Compound, Symmetry, Case, Method, Remark, Result, experiment
Co₄NbYB₄, #123, -, DFT-r2SCAN, -, real part of the dielectric function at 633 nm 0.57; ε″(633 nm) 19, -
InYLiCa, #216, on the lattice of CaLiScIn, DFT-HSE06, -, DOS near EF (about ±0.2 eV) 0.487 states/eV per atom; Fermi velocity averaged over the Fermi surface 4.532 10⁵ m/s, -
GaPtV₂, #123, -, DFT-r2SCAN, "The state that began with all its spins parallel has moments of quite other sizes, and lies 114 meV per spin above this order in r2SCAN, which is far less than in the model. So its spins don't follow the model, and none of these values can be relied on", ΘCW -1110 K, -
K₂Mn₃As₃O₁₂, #15, -, r2SCAN+U, -, formation enthalpy -1.9 eV atom⁻¹, -
SnAl₇Ba₂, #115, -, DFT-r2SCAN, -, Ba 5d PDOS at EF (states/eV/Ba atom) 0.21; Al 3p PDOS at EF (states/eV/Al atom) 0.17; Sn 5s PDOS at EF (states/eV/Sn atom) 0.079; Sn 5p PDOS at EF (states/eV/Sn atom) 0.16, -
double perovskite TbNaCs₂Cl₆, -, hole carriers, r2SCAN+SOC, -, S at carrier concentration 1e+18 cm⁻³ and T = 300 K 737 uV/K; S at carrier concentration 1e+19 cm⁻³ and T = 300 K 539 uV/K; S at carrier concentration 1e+20 cm⁻³ and T = 300 K 342 uV/K; S at carrier concentration 1e+21 cm⁻³ and T = 300 K 150 uV/K, -
Rb₃ScB₂O₆, #164, -, DFT-r2SCAN, -, CBM effective mass 0.62 m0, -
RhCaP, #109, -, DFT-r2SCAN, -, Rh 4d PDOS per atom integrated over occupied states 8.6; barycentre of the filled part of the Rh 4d band referenced to the Fermi energy -2.76 eV; P 3p PDOS per atom integrated over occupied states 4.0; barycentre of the filled part of the P 3p band referenced to the Fermi energy -3.80 eV, -
Sn₆Cu₃NiCo₂, #148, -, DFT-r2SCAN, -, lowest Γ-point phonon frequency excluding acoustic modes (imaginary reported as negative) 82.62 1/cm, -
monoclinic lanthanum niobate, -, Ce atom occupying a La lattice site, r2SCAN with HSE06 band edges, -, number of unpaired spins in charge state +1 0.00; number of unpaired spins in charge state 0 1, -
wurtzite silicon carbide, -, "Al atom occupying a Si lattice site, in the growth that favours it most", r2SCAN with HSE06 band edges, -, energy of defect formation with the Fermi level at the gap centre 0.44 eV, -
cubic Lu₂Ti₂O₇(110)/tetragonal BaTiO₃(110) heterointerface, -, -, r2SCAN+rVV10 with HSE06 band edges, -, valence band lineup (film measured from the substrate) -0.508 eV; conduction band lineup (film measured from the substrate) 0.479 eV, -
MnPdBr6, C2/m, -, r2SCAN+U+rVV10, -, formation enthalpy -0.6 eV atom⁻¹, -
AgScY₂, #99, -, DFT-r2SCAN, -, volume per atom 27 Å³/atom, -
2H delafossite copper gallium oxide, -, +2% uniaxial strain along [0001], r2SCAN0, -, calculated energy band gap 3.3 eV, "unstrained CuGaO2 (Pna21): band gap = 1.47 eV (powder, diffuse reflectance absorption edge)"
anti-Th3P4-type Pr₄As₃, -, -, r2SCAN+rVV10, -, principal component of the electric field gradient at the arsenic site 5.92 ×10²¹ V/m²; EFG asymmetry (As) 0.00; As quadrupolar coupling magnitude 44.5 MHz; highest As NQR frequency 22.3 MHz, -
C₄H₄MnN₈O₂, #14, -, r2SCAN+rVV10, -, rigidity modulus 7.9 GPa; elastic modulus 21.4 GPa; Poisson ratio (ν) 0.36; theoretical density 2.11 g cm⁻³; B 22.6 GPa; elastic anisotropy index Aᵁ 4.8, -
Tb₄Na₅Si₄O₁₆F, #82, -, DFT-r2SCAN, -, average atomic basin volume of sodium from Bader analysis 8.6 Å³; average atomic basin volume of terbium from Bader analysis 13.2 Å³; average atomic basin volume of silicon from Bader analysis 2.7 Å³; average atomic basin volume of oxygen from Bader analysis 15.3 Å³; average atomic basin volume of fluorine from Bader analysis 11.7 Å³, -
ordered MnAs₀.₅P₀.₅, #51, -, DFT-r2SCAN, -, P 3p PDOS per atom integrated over occupied states 4.0; barycentre of the filled part of the P 3p band referenced to the Fermi energy -3.80 eV, -
MnScGe, #189, -, r2SCAN+rVV10, doubtful: it includes the strain energy of another functional's geometry, formation enthalpy -0.7 eV atom⁻¹, -
ordered Hg₀.₄Mg₀.₆S₀.₈Se₀.₂, #160, -, DFT-r2SCAN, -, lowest Γ-point phonon frequency excluding acoustic modes (imaginary reported as negative) 19.84 1/cm, -
ordered Hg₀.₅Zn₀.₅S(010) surface, #33, 4.0 Å film, DFT-PBEsol, -, calculated energy band gap 2.1 eV, -
h-boron nitride, #194, N on the B site next to a H interstitial, DFT-r2SCAN, some electrons of N_B–H_i(-3) may be the host's own; N_B–H_i(-3) may not be converged, trap level Et − Ev (2-/3-) 4.46 eV, -
IrCoRuNb, #216, -, DFT (LDA), doubtful: it includes the strain energy of another functional's geometry, formation enthalpy 0.1 eV atom⁻¹, -
rock salt lithium fluoride, -, -, rev-vdW-DF2, -, a 4.033 angstrom, a = 4.01 Å
ZnRhHf₄, #123, +1% biaxial strain in the (001) plane, DFT-r2SCAN, without LO-TO splitting, top zone-centre optical mode 175 1/cm, -
TiSi₂(010) (Cmcm) on a rhombohedral Tl₂O(0001) substrate, -, -, r2SCAN+rVV10, this method failed a lab check: work of separation, separation work 1.15 J m⁻², -
Mg3RhIr2Sn3, P-62m, 119Sn Mössbauer spectrum, DFT-r2SCAN, -, Sn isomer shift relative to CaSnO₃ or SnO₂ 1.71 mm/s; tin quadrupole splitting Δ -1.09 mm/s; principal component of the electric field gradient at the tin site 12.9 ×10²¹ V/m²; EFG asymmetry (Sn) 0.32, -
TiNb2O7, Cm, -, DFT-r2SCAN, -, formation enthalpy -3.0 eV atom⁻¹, -
chalcopyrite CdSiAs2, I-42d, "Cd vacancy, in the growth that favours it most", r2SCAN with HSE06 band edges, further charges may be stable, energy of defect formation with the Fermi level at the gap centre 1.14 eV, -
calcium fluoride, #225, fluorine divacancy, PBE0, -, trap level Et − Ev (2+/+) 6.92 eV; trap level Et − Ev (+/0) 7.89 eV; trap level Et − Ev (0/-) 8.94 eV, -
Au₄Pt, #87, -1.5% biaxial strain in the (100) plane, DFT-r2SCAN, -, lowest Γ-point phonon frequency excluding acoustic modes (imaginary reported as negative) 75.29 1/cm, -